[r²SCAN] Ag1 Ga4 In3 Sr2 in P-4m2, no. 115: wavelength (dip in reflectance) = 650 nm, reflectance (dip in reflectance) = 54 %
[r²SCAN] Cs2NaFeCl6 double perovskite in Fm-3m (remark: without LO-TO splitting): highest zone-center phonon = 287 cm⁻¹; vs lab value: highest zone-centre phonon = 299.7 cm⁻¹ (single crystal, 110 K, polarised Raman scattering)
[r²SCAN] Al1 In1 N2 in Pmc21, no. 26: mean phonon frequency (In) = 166 cm-1, mean phonon frequency (Al) = 416 cm-1, mean phonon frequency (N) = 564 cm-1
[r²SCAN] Sc5SiS4 in I4/m: elastic constant (C16) = 21.3 GPa
[r²SCAN] Fe1 Si1 U1 in Pnma, no. 62 (remark: the magnetic order is undecided): largest atomic moment = 2.05 μB, magnetisation = 0.12 T, size of the spin polarisation at Fermi level = 12 %
[r2SCANh] PdHf11N16 in P2: computed band gap with spin-orbit coupling = 0.72 eV, density = 12.34 g/cm³, energy above competing phases = 220 meV/atom
[r2SCAN+U] Ba1 O8 V3 in P-1, no. 2: magnetic moment = 0.08 μB per atom
[strained cells' stresses (r2SCAN+rVV10)] Cu2WSe4 in I-42m: longitudinal modulus, as AMSET was given it = 55 GPa